Simulation summary

- Pd6CuNiZn4 (I4/mmm): r2SCAN meta-GGA (remark: doubtful: a missing or small moment may come from starting with too little spin, or none) volume 13.6 Å³ per atom
- Au3Zn2 (Immm): HSE12 volume 16.2 Å³ per atom
- BaCoGe (C2/m): r2SCAN meta-GGA volume 25.9 Å³ per atom
- Ti4Mn (I4/m): GGA-PBEsol volume 15.1 Å³ per atom
- cubic Laves phase TaCr2, +2% uniaxial strain parallel to [111]: PET-OMAD-S (machine-learned potential) volume 13.5 Å³ per atom [measured: unstrained TaCr2 (P63/mmc): volume 14.11 Å³/atom (diffraction)]
- BaCeAuTe3 (Cmcm): GGA-PBEsol volume 31.7 Å³ per atom
- ZrMn4As2 (P4_2/mnm): r2SCAN meta-GGA volume 15.0 Å³ per atom
- V4IrNi3 (R-3m), at 4.5 GPa: MACE-MPA-0 (machine-learned potential) volume 12.6 Å³ per atom